1. Sr2NCl (R-3m): DFT (PBEsol) lowest zone-center optical phonon frequency (negative if imaginary) 108.6 cm-1, orientation-averaged linear thermal expansion coefficient α_L(300 K) 16.25 10⁻⁶/K, α_⊥c(300 K) 14.65 10⁻⁶/K, c-axis coefficient of thermal expansion (CTE) at 300 K 19.45 10⁻⁶/K, mean Gruneisen parameter ⟨γ⟩ (300 K) 1.515, isobaric heat capacity at 300 K 94.64 J/(mol K)
2. CsCl-type WTa: DFT (PBEsol) orientation-averaged linear thermal expansion coefficient α_L(300 K) 5.241 10⁻⁶/K, mean Gruneisen parameter ⟨γ⟩ (300 K) 1.715, isobaric heat capacity at 300 K 49.00 J/(mol K), S at 298.15 K 69.62 J/(mol K)
3. orthorhombic Pd3AgO3 (Pmm2, no. 25): a learned potential, harmonic, on a structure that the potential relaxed and DFT didn't first phononic band gap edge ratio from a machine-learned interatomic potential (upper/lower, 1 when there is no gap) 1.25, E_ZP (ML potential) 57.2 meV per atom, MLIP vibrational entropy S_vib at 298 K 172.9 J/(mol K)
4. cubic GaLa3 (Pm-3m, no. 221), at: R: PBEsol, harmonic, at constant volume constant-volume heat capacity at 298 K (PBEsol, harmonic approximation) 98.8 J/(mol K)
5. orthorhombic RuSe2 (ruthenium diselenide) (Pnnm, no. 58): PET-OMAD-S (machine-learned potential) lowest zone-center optical phonon frequency (negative if imaginary) 119.9 cm-1, orientation-averaged linear thermal expansion coefficient α_L(300 K) 8.431 10⁻⁶/K, mean Gruneisen parameter ⟨γ⟩ (300 K) 1.586, isobaric heat capacity at 300 K 69.99 J/(mol K), S at 298.15 K 85.50 J/(mol K); vs expt.: RuSe2 (Pa-3): linear thermal expansion coefficient 8.87 10⁻⁶/K (powder, 298 K, X-ray diffraction), heat capacity 17.265 cal/(mol K) (298 K), standard entropy 80.61 J/(mol K) (powder, 298.15 K, adiabatic calorimetry)
6. Be11SiB2C4 (P-4m2): r2SCAN+rVV10, harmonic, at constant volume harmonic vibrational heat capacity at 298 K calculated with r2SCAN 243 J/(mol K)
7. LaNiO3 (Pm-3m), double counting: following, kelvin: 600: PBEsol+DMFT at 600 K, paramagnetic DMFT spectral gap in the paramagnetic state 0.0 eV, effective mass enhancement from dynamical mean-field theory 2.5, γ_DMFT per f.u. 7.3 mJ/(mol K²), largest long-lived local moment of the paramagnet along a single axis from dynamical mean-field theory 0.5 μB, largest unscreened (instantaneous) local moment along one axis within DMFT 1.32 μB; vs expt.: LaNiO3 (R-3c): Sommerfeld coefficient 11.7 mJ/(mol K²) (on a single crystal); LaNiO3 (phase not stated): band gap 0 eV (metallic, no gap)
8. hexagonal RhZr2 (P6222, no. 180), temperature: 300: PET-OMAD, anharmonic (SCPH), at 300 K, on a structure that the potential relaxed and DFT didn't SCPH atomic volume at 300 K using a machine learning interatomic potential 19.39 Å3/atom, S_vib (300 K, SCPH, MLIP) 120.6 J/(mol K)
9. tetragonal PdIr (P4/mmm, no. 123): PET-OMAD-S (machine-learned potential) orientation-averaged linear thermal expansion coefficient α_L(300 K) 10.26 10⁻⁶/K, mean Gruneisen parameter ⟨γ⟩ (300 K) 3.055, isobaric heat capacity at 300 K 48.92 J/(mol K), S at 298.15 K 69.70 J/(mol K)
10. rhombohedral AlScLa2O6 (R-3, no. 148): r2SCAN, harmonic r2SCAN ratio of the top to the bottom of the first phonon gap (1 if gapless) 1, ZPVE (r²SCAN) 63.7 meV per atom, r²SCAN-calculated S_vib at 298 K 203 J/(mol K), harmonic vibrational heat capacity at 298 K calculated with r2SCAN 194 J/(mol K)
11. high-temperature cubic SnNi3, double counting: fixed, kelvin: 600: PBEsol+DMFT at 600 K with a fixed double counting, paramagnetic DMFT spectral gap in the paramagnetic state 0.0 eV, effective mass enhancement from dynamical mean-field theory 1.5, γ_DMFT per f.u. 8.8 mJ/(mol K²), largest long-lived local moment of the paramagnet along a single axis from dynamical mean-field theory 0.2 μB, largest unscreened (instantaneous) local moment along one axis within DMFT 1.00 μB; vs expt.: SnNi3 (P63/mmc): band gap 0 eV (a metal, no gap), Sommerfeld coefficient 9 mJ/(mol K²) (from the heat capacity, on a polycrystal)
12. tetragonal AlZr (P4/mmm, no. 123): PET-OMAD-S (machine-learned potential) orientation-averaged linear thermal expansion coefficient α_L(300 K) 9.136 10⁻⁶/K, mean Gruneisen parameter ⟨γ⟩ (300 K) 1.413, isobaric heat capacity at 300 K 46.46 J/(mol K), S at 298.15 K 57.92 J/(mol K)
13. NASICON-type RbSn2P3O12: r2SCAN, quasi-harmonic to first order, at constant pressure, with the electrons' part, if any r2SCAN isobaric heat capacity at 300 K 299 J/(mol K)
14. cubic Al3Ir4Mg (Im-3m, no. 229): PBEsol, harmonic, at constant volume constant-volume heat capacity at 298 K (PBEsol, harmonic approximation) 176.8 J/(mol K)
15. tetragonal BeLiP (P4/nmm, no. 129): PET-OMAD-S (machine-learned potential) S at 298.15 K 52.86 J/(mol K)
16. trigonal MgSrAsH (P3m1, no. 156), temperature: 300: self-consistent phonons (a learned potential corrected by r2SCAN, on DFT's structure as the potential relaxed it when warm) vibrational contribution to the free energy at 300 K by SCPH with an interatomic potential corrected to the r2SCAN level 19.5 meV per atom, lattice vibrational entropy at T = 300 K (SCPH, ML force field corrected to r2SCAN) 108.8 J/(mol K), minimum T with no imaginary phonon modes (SCPH + r²SCAN-corrected MLIP) 0.0 K
17. double perovskite Ba2MgWO6 (Fm-3m), temperature: 300: self-consistent phonons (a learned potential corrected by r2SCAN, on DFT's structure as the potential relaxed it when warm) lattice vibrational entropy at T = 300 K (SCPH, ML force field corrected to r2SCAN) 218 J/(mol K), minimum T with no imaginary phonon modes (SCPH + r²SCAN-corrected MLIP) 0.0 K
18. tetragonal AlZn3Pt4 (I4/mmm, no. 139): PET-MAD, harmonic, at constant volume, on a structure that the potential relaxed and DFT didn't harmonic heat capacity at 298 K by a learned potential 189.6 J/(mol K)
19. CsCl-type RhIn (Pm-3m): DFT-LDA orientation-averaged linear thermal expansion coefficient α_L(300 K) 10.74 10⁻⁶/K, mean Gruneisen parameter ⟨γ⟩ (300 K) 2.419, isobaric heat capacity at 300 K 49.68 J/(mol K), S at 298.15 K 73.36 J/(mol K)
20. orthorhombic NbTaN2I2 (Pmm2, no. 25): PET-MAD, harmonic, on a structure that the potential relaxed and DFT didn't first phononic band gap edge ratio from a machine-learned interatomic potential (upper/lower, 1 when there is no gap) 1.8, E_ZP (ML potential) 47.0 meV per atom, MLIP vibrational entropy S_vib at 298 K 186.0 J/(mol K)
21. trigonal AlLiP2S6 (P312, no. 149), element: Li: r2SCAN+rVV10, harmonic r2SCAN ratio of the top to the bottom of the first phonon gap (1 if gapless) 1.12, ZPVE (r²SCAN) 52.4 meV per atom, r²SCAN-calculated S_vib at 298 K 240 J/(mol K), centroid of the Li-projected phonon DOS calculated with r2SCAN 207 cm-1, r²SCAN average force constant of lithium 19 N/m, r2SCAN rms vibrational amplitude of Li per Cartesian direction at 0 K 0.1123 Å
22. Al4CrO5(OH)5 (Cm): a learned potential, harmonic, at constant volume, on a structure that the potential relaxed and DFT didn't harmonic heat capacity at 298 K by a learned potential 256 J/(mol K)
23. cubic diamond (carbon) (C), at a pressure of 4 GPa: PET-OMAD-S (machine-learned potential) orientation-averaged linear thermal expansion coefficient α_L(300 K) 1.280 10⁻⁶/K, mean Gruneisen parameter ⟨γ⟩ (300 K) 0.882, isobaric heat capacity at 300 K 6.425 J/(mol K), S at 298.15 K 2.466 J/(mol K); vs expt.: C (Fd-3m) at ambient pressure: standard entropy 2.4 J/(mol K) (298.15 K, evaluated table of thermochemical data); C (diamond, Fd-3m) at ambient pressure: linear thermal expansion coefficient 1 10⁻⁶/K (below 500 C), Grüneisen parameter 1.1 (298 K, from expansion), heat capacity 6.03 J/(mol K) (293 K, CVD diamond)
24. rhombohedral CoLiSe2 (R-3m, no. 166): DFT (PBEsol) lowest zone-center optical phonon frequency (negative if imaginary) 158.0 cm-1, orientation-averaged linear thermal expansion coefficient α_L(300 K) 16.50 10⁻⁶/K, mean Gruneisen parameter ⟨γ⟩ (300 K) 1.220, isobaric heat capacity at 300 K 94.52 J/(mol K), S at 298.15 K 123.76 J/(mol K)
25. delafossite copper gallium oxide (CuGaO2) (R-3m, no. 166): DFT (PBEsol) lowest zone-center optical phonon frequency (negative if imaginary) 130.6 cm-1, orientation-averaged linear thermal expansion coefficient α_L(300 K) 6.908 10⁻⁶/K, α_⊥c(300 K) 9.290 10⁻⁶/K, mean Gruneisen parameter ⟨γ⟩ (300 K) 1.107, isobaric heat capacity at 300 K 78.20 J/(mol K), S at 298.15 K 83.20 J/(mol K); vs expt.: standard entropy 83.3 J/(mol K) (298 K)
26. tetragonal AlZnIr2 (P4/mmm, no. 123), element: Zn: PBEsol, harmonic, at constant volume constant-volume heat capacity at 298 K (PBEsol, harmonic approximation) 91.6 J/(mol K)
27. tetragonal HfSiO4 (hafnium silicate) (I41/amd, no. 141), at a pressure of 3 GPa: DFT (PBEsol) lowest zone-center optical phonon frequency (negative if imaginary) 123.9 cm-1, orientation-averaged linear thermal expansion coefficient α_L(300 K) 2.361 10⁻⁶/K, mean Gruneisen parameter ⟨γ⟩ (300 K) 0.660, isobaric heat capacity at 300 K 100.38 J/(mol K), S at 298.15 K 90.66 J/(mol K); vs expt.: HfSiO4 (I41/amd) at ambient pressure: linear thermal expansion coefficient 3.6 10⁻⁶/K (298 to 1573 K, XRD)
28. monoclinic NbSb2 (niobium diantimonide) (C2/m, no. 12): PET-OMAD-S (machine-learned potential) lowest zone-center optical phonon frequency (negative if imaginary) 97.19 cm-1, orientation-averaged linear thermal expansion coefficient α_L(300 K) 7.810 10⁻⁶/K, mean Gruneisen parameter ⟨γ⟩ (300 K) 1.308, isobaric heat capacity at 300 K 72.00 J/(mol K), S at 298.15 K 105.12 J/(mol K)
29. InBNP (R3m): PET-OMAD-S (machine-learned potential) lowest zone-center optical phonon frequency (negative if imaginary) 134.6 cm-1, orientation-averaged linear thermal expansion coefficient α_L(300 K) 4.251 10⁻⁶/K, α_⊥c(300 K) 6.123 10⁻⁶/K, c-axis coefficient of thermal expansion (CTE) at 300 K 0.507 10⁻⁶/K, mean Gruneisen parameter ⟨γ⟩ (300 K) 0.776, isobaric heat capacity at 300 K 70.88 J/(mol K)
30. rock-salt sodium iodide (NaI): PET-OMAD-S (machine-learned potential) orientation-averaged linear thermal expansion coefficient α_L(300 K) 44.03 10⁻⁶/K, mean Gruneisen parameter ⟨γ⟩ (300 K) 1.677, isobaric heat capacity at 300 K 52.26 J/(mol K), S at 298.15 K 99.12 J/(mol K); vs expt.: linear thermal expansion coefficient 47 10⁻⁶/K (NaCl type), Grüneisen parameter 1.715 (rock salt, single crystal, 295 K, thermodynamic), heat capacity 52.1 J/(mol K) (298 K), standard entropy 98.53 J/(mol K) (298 K)
31. monoclinic AlLiSi3O8 (C2, no. 5), element: Li: a learned potential, harmonic, on a structure that the potential relaxed and DFT didn't first phononic band gap edge ratio from a machine-learned interatomic potential (upper/lower, 1 when there is no gap) 1.1, E_ZP (ML potential) 98.5 meV per atom, MLIP vibrational entropy S_vib at 298 K 188 J/(mol K), average vibrational frequency of Li from a machine-learning potential 211 cm-1, single-axis rms vibrational amplitude of lithium at 298 K with a machine learning interatomic potential 0.182 Å
32. tetragonal Au2K4O (I4/mmm, no. 139), element: K: PBEsol, harmonic upper bound over lower bound of the lowest phononic bandgap from DFT-PBEsol (taken as 1 without a gap) 1.23, E_ZPE from PBEsol phonons 19.6 meV per atom, PBEsol vibrational entropy S_vib at 298 K 348.6 J/(mol K), constant-volume heat capacity at 298 K (PBEsol, harmonic approximation) 168.7 J/(mol K), PBEsol potassium phonon band center 103 cm-1, PBEsol rms displacement of K along one axis at 298 K 0.203 Å